r2SCAN+rVV10 predicts that CaTi4Te8 [R-3m] has an energy above hull of 56 meV/atom, a cohesive energy of 4.19 eV/atom, a states at Fermi level of 0.56 per eV per atom, an unenhanced Sommerfeld coefficient of 17.2 mJ/(mol K²), a density of 5.41 g/cm³ and a formation energy with spin-orbit coupling of -0.955 eV/atom. r2SCAN+rVV10 predicts that InCrTe2 [R-3m] has an energy above hull of 52 meV/atom, a cohesive energy of 3.22 eV/atom, a states at Fermi level of 0.61 per eV per atom, an unenhanced Sommerfeld coefficient of 5.80 mJ/(mol K²), a density of 6.56 g/cm³ and a formation energy with spin-orbit coupling of -0.359 eV/atom. PET-OMat, by thermodynamic integration predicts that Ni3Si [P6_3/mmc] has a melting point by a universal potential of 1229 K, a heat of fusion by a universal potential of 40.8 kJ/mol and a change of volume on melting by a universal potential of 4.1 %. As measured, Ni3Si (β3 (GePt3 type), C2/m) has a melting point of 1170 °C (incongruent). a learned potential, quasi-harmonic to first order, at constant pressure, without any electrons' part, on a structure that the potential relaxed and DFT didn't gives KAg2Cl3 [Immm] a heat capacity at constant pressure at 300 K by a learned potential of 153.0 J/(mol K). r²SCAN gives EuMgCdTl [F-43m] an energy above hull of 0.0 meV/atom, a cohesive energy of 2.12 eV/atom, a states at Fermi level of 0.40 per eV per atom, an unenhanced Sommerfeld coefficient of 3.76 mJ/(mol K²), a density of 7.97 g/cm³ and a formation energy with spin-orbit coupling of -0.381 eV/atom. r²SCAN gives Cu2MnInSe4 [I-42m] an energy above hull of 10 meV/atom, a cohesive energy of 3.50 eV/atom, a states at Fermi level of 0.40 per eV per atom, an unenhanced Sommerfeld coefficient of 7.60 mJ/(mol K²) and a density of 5.44 g/cm³. r²SCAN predicts that La2PtCuGe4 [Amm2] has an energy above hull of 2 meV/atom, a cohesive energy of 4.96 eV/atom, a states at Fermi level of 0.31 per eV per atom, an unenhanced Sommerfeld coefficient of 5.92 mJ/(mol K²), a density of 8.30 g/cm³ and a formation energy with spin-orbit coupling of -0.839 eV/atom. r2SCAN, harmonic, at constant volume gives Ba3Ta2O7 [I4/mmm] a harmonic heat capacity at 298 K by r2SCAN of 250 J/(mol K). r²SCAN predicts that Na5Hf2F13 [C2/m] has a vibrational entropy (50 K) of 44 J/(mol K), a vibrational entropy (100 K) of 148 J/(mol K), a vibrational entropy (200 K) of 356 J/(mol K), a vibrational entropy (298 K) of 516 J/(mol K), a vibrational entropy (600 K) of 838 J/(mol K) and a vibrational entropy (1000 K) of 1086 J/(mol K). PET-OMAD-S (machine-learned potential) gives ScInAl2N4 [I-4] a lowest optical phonon at the zone centre (negative if imaginary) of 170.3 cm⁻¹, a mean linear thermal expansion coefficient at 300 K of 3.300 10⁻⁶/K, a mean Grüneisen parameter at 300 K of 0.698, a heat capacity at constant pressure at 300 K of 139.92 J/(mol K) and an entropy at 298.15 K of 122.56 J/(mol K). r²SCAN predicts that Dy2Co2Al [Immm] has an energy above hull of 6 meV/atom, a states at Fermi level of 0.71 per eV per atom, an unenhanced Sommerfeld coefficient of 8.30 mJ/(mol K²), a density of 8.44 g/cm³ and a net moment without 4f moments of 0.00 μB per formula unit. r²SCAN predicts that NiPt3 [I4/mmm] has an energy above hull of 40 meV/atom, a cohesive energy of 5.49 eV/atom, a states at Fermi level of 1.24 per eV per atom, an unenhanced Sommerfeld coefficient of 11.68 mJ/(mol K²), a density of 18.67 g/cm³ and a formation energy with spin-orbit coupling of -0.056 eV/atom. r²SCAN gives BaAg3Ga [Imma] an energy above hull of 54 meV/atom, a cohesive energy of 2.92 eV/atom, a states at Fermi level of 0.37 per eV per atom, an unenhanced Sommerfeld coefficient of 4.30 mJ/(mol K²) and a density of 7.04 g/cm³. PBEsol+DMFT gives the (11-20) face of Co2Cu3Al2 [R3m] (t_film = 3.9 Å) an electronic heat capacity coefficient γ of 85.47 mJ/(mol K²). r²SCAN gives WMo14Al [P4/mmm] an energy above hull of 42 meV/atom, a cohesive energy of 5.67 eV/atom, a states at Fermi level of 0.48 per eV per atom, an unenhanced Sommerfeld coefficient of 18.1 mJ/(mol K²), a density of 10.35 g/cm³ and a formation energy with spin-orbit coupling of -0.021 eV/atom. Eliashberg theory (on r2SCAN's linear response, with PBEsol's spin-orbit correction) gives IrTe2 [P-3m1] a Sommerfeld coefficient γ in r2SCAN, with any correction for spin-orbit coupling of 8.21 mJ/(mol K²), a superconducting temperature by anisotropic Eliashberg theory in r2SCAN, with any correction for spin-orbit coupling of 4.3 K, an electron-phonon coupling λ of 0.81, a superconducting temperature by isotropic Eliashberg theory in r2SCAN, with any correction for spin-orbit coupling of 4.2 K, a spread of the superconducting gap over the Fermi surface in r2SCAN, with any correction for spin-orbit coupling of 25 % and a London penetration depth without defects in r2SCAN, with any correction for spin-orbit coupling of 63 nm. Measurements on IrTe2 (C2/m) find a Sommerfeld coefficient of 1.8 mJ/(mol K²) (at low temperatures, from the heat capacity, on a polycrystal).